Simulation summary

Compound & Space group & measured & Theory & Result \\
\hline
β-tin Si & - & Si (diamond cubic, Fd-3m): linear thermal expansion coefficient = 2.6 10⁻⁶/K (300 K); Si (diamond structure, Fd-3m): linear thermal expansion coefficient = 2.6 10⁻⁶/K (298 K); Si (diamond, Fd-3m): Grüneisen parameter = 0.44, heat capacity = 4.8 cal/(mol K) (300 K); Si (phase not stated): linear thermal expansion coefficient = 2.6 10⁻⁶/K (thermally oxidized Si substrate) & PET-OMAD-S (machine-learned potential) & lowest optical phonon frequency at Γ (imaginary shown as negative) 139.4 1/cm; coefficient of linear expansion at 300 K averaged over the three principal axes 11.67 10⁻⁶/K; CTE perpendicular to c at 300 K 3.920 10⁻⁶/K; c-axis coefficient of thermal expansion (CTE) at 300 K 27.16 10⁻⁶/K; macroscopic Grüneisen parameter at 300 K 1.581; Cp(300 K) 22.63 J/(mol K) \\
CsInSe2 & No. 140 & - & PET-OMAD-S (machine-learned potential) & lowest optical phonon frequency at Γ (imaginary shown as negative) 47.72 1/cm; coefficient of linear expansion at 300 K averaged over the three principal axes 27.44 10⁻⁶/K; CTE perpendicular to c at 300 K 33.46 10⁻⁶/K; c-axis coefficient of thermal expansion (CTE) at 300 K 15.39 10⁻⁶/K; macroscopic Grüneisen parameter at 300 K 1.234; Cp(300 K) 99.96 J/(mol K) \\
CaGaHSi & No. 156 & - & PET-OMAD-S (machine-learned potential) & lowest optical phonon frequency at Γ (imaginary shown as negative) 158.4 1/cm; coefficient of linear expansion at 300 K averaged over the three principal axes 18.91 10⁻⁶/K; CTE perpendicular to c at 300 K 5.369 10⁻⁶/K; c-axis coefficient of thermal expansion (CTE) at 300 K 46.01 10⁻⁶/K; macroscopic Grüneisen parameter at 300 K 1.539; Cp(300 K) 77.36 J/(mol K) \\
AlGa2P3 & No. 156 & - & PBEsol & lowest optical phonon frequency at Γ (imaginary shown as negative) 70.51 1/cm; coefficient of linear expansion at 300 K averaged over the three principal axes 4.042 10⁻⁶/K; CTE perpendicular to c at 300 K 4.008 10⁻⁶/K; c-axis coefficient of thermal expansion (CTE) at 300 K 4.109 10⁻⁶/K; macroscopic Grüneisen parameter at 300 K 0.589; Cp(300 K) 128.82 J/(mol K) \\
marcasite FeTe2 & No. 58 & heat capacity = 17.621 cal/(mol K) (ε, 298 K), standard entropy = 23.94 cal/(mol K) (ε, 298 K) & PBEsol & lowest optical phonon frequency at Γ (imaginary shown as negative) 114.3 1/cm; coefficient of linear expansion at 300 K averaged over the three principal axes 9.124 10⁻⁶/K; macroscopic Grüneisen parameter at 300 K 1.591; Cp(300 K) 71.16 J/(mol K); S(298.15 K) 93.78 J/(mol K) \\
hcp Tc & P63/mmc & linear thermal expansion coefficient = 8.06 10⁻⁶/K (hcp), linear thermal expansion coefficient = 7.06 10⁻⁶/K (hcp, along c), heat capacity = 23.5 J/(mol K) (hcp, 298 K) & PET-OMAD-S (machine-learned potential) & lowest optical phonon frequency at Γ (imaginary shown as negative) 129.4 1/cm; coefficient of linear expansion at 300 K averaged over the three principal axes 8.310 10⁻⁶/K; CTE perpendicular to c at 300 K 8.945 10⁻⁶/K; c-axis coefficient of thermal expansion (CTE) at 300 K 7.039 10⁻⁶/K; macroscopic Grüneisen parameter at 300 K 2.452; Cp(300 K) 24.07 J/(mol K) \\
HfSiO4 & I41/amd & linear thermal expansion coefficient = 2.77 10⁻⁶/K (polycrystal, 298 K, high-temperature XRD) & PBEsol & lowest optical phonon frequency at Γ (imaginary shown as negative) 135.6 1/cm; coefficient of linear expansion at 300 K averaged over the three principal axes 2.757 10⁻⁶/K; macroscopic Grüneisen parameter at 300 K 0.739; Cp(300 K) 101.04 J/(mol K); S(298.15 K) 91.20 J/(mol K) \\
Cu3Pt & No. 221 & - & PBEsol & lowest optical phonon frequency at Γ (imaginary shown as negative) 143.9 1/cm; coefficient of linear expansion at 300 K averaged over the three principal axes 11.39 10⁻⁶/K; macroscopic Grüneisen parameter at 300 K 2.141; Cp(300 K) 97.64 J/(mol K); S(298.15 K) 134.04 J/(mol K) \\